Computed values

With r2SCAN+rVV10, we obtain for Hf2SnS3Te3 in P3m1 a lowest optical phonon at the zone centre (negative if imaginary) of 16.87 cm⁻¹. With hybrid DFT (HSE06), we obtain for AgPt$_{2}$V in P4/mmm, tetragonal a lowest optical phonon at the zone centre (negative if imaginary) of 80.66 cm⁻¹. Calculations on AlFeLa$_{2}$O$_{6}$ in I4/m, tetragonal with DFT (r2SCAN) (remark: not the ground state) yield a lowest optical phonon at the zone centre (negative if imaginary) of -72.66 cm⁻¹. Calculations on Al$_{2}$Se$_{5}$ in C2/m, monoclinic with r2SCAN+D3(BJ) yield a lowest optical phonon at the zone centre (negative if imaginary) of -56.65 cm⁻¹. Calculations on TiCuZnGe in Pmmm with hybrid DFT (HSE06) yield a lowest optical phonon at the zone centre (negative if imaginary) of 124.2 cm⁻¹. With DFT (r2SCAN), we obtain for hcp Cd in P63/mmc (at 1.5 GPa) a lowest optical phonon at the zone centre (negative if imaginary) of 39.40 cm⁻¹, a resistivity from phonons at 300 K (in the basal plane) of 9.283 μΩ cm, a resistivity from phonons at 300 K (along c) of 14.87 μΩ cm, an electron-phonon coupling constant λ of 0.639 and an electrons' mean free path at 300 K of 12.30 nm. Measurements on Cd (P63/mmc) at ambient pressure find a resistivity of 6.8 μΩ cm (in the basal plane, 298 K) and a resistivity of 7.73 μΩ cm (along c, 273 K). Measurements on Cd (hcp, P63/mmc) at ambient pressure find an electron–phonon coupling constant of 0.38. With HSEsol, we obtain for IrRhW$_{2}$ in P4/mmm, tetragonal a lowest optical phonon at the zone centre (negative if imaginary) of 121.2 cm⁻¹. With PET-OMat-S (machine-learned potential), we obtain for La2TiNbGe2 in P-4m2 a lowest optical phonon at the zone centre (negative if imaginary) of 76.35 cm⁻¹. Calculations on Ag$_{3}$Ca$_{2}$ in P$\bar{3}$m1, trigonal with hybrid DFT (HSE06) yield a lowest optical phonon at the zone centre (negative if imaginary) of 59.26 cm⁻¹. Calculations on Mg2Co3As in R-3m with DFT (PBEsol) yield a lowest optical phonon at the zone centre (negative if imaginary) of 131.9 cm⁻¹. Calculations on ZnHg2SeTe2 in P3m1 with Stillinger-Weber (force field) yield a lowest optical phonon at the zone centre (negative if imaginary) of 35.71 cm⁻¹. With r2SCAN+D3(BJ)-ATM, we obtain for SrCdH2O2F2 in Pm a lowest optical phonon at the zone centre (negative if imaginary) of 64.79 cm⁻¹, a mean electronic relative permittivity of 2.555 and a long-wavelength refractive index (mean over directions) of 1.598. Calculations on Hg3Zn5S5Se3 in P3m1 with DFT (r2SCAN) yield a lowest optical phonon at the zone centre (negative if imaginary) of 10.42 cm⁻¹. Calculations on CaPb$_{2}$SnTe$_{4}$ in P2/m, monoclinic (ε = +2.4% along [001], all other strain components zero) with PET-OMat-S (machine-learned potential) yield a lowest optical phonon at the zone centre (negative if imaginary) of -35.38 cm⁻¹. With PET-MAD-S 1.6 (machine-learned potential), we obtain for Ba$_{2}$CaLaSb$_{2}$ in P$\bar{4}$m2, tetragonal a lowest optical phonon at the zone centre (negative if imaginary) of 55.41 cm⁻¹. Calculations on NiO2 in P63mc (-0.75% biaxial strain in the (0001) plane) with vdW-DF-cx (remark: doubtful: it relaxed to a cell whose proportions differ from the given one's by over 8%) yield a lowest optical phonon at the zone centre (negative if imaginary) of 50.33 cm⁻¹.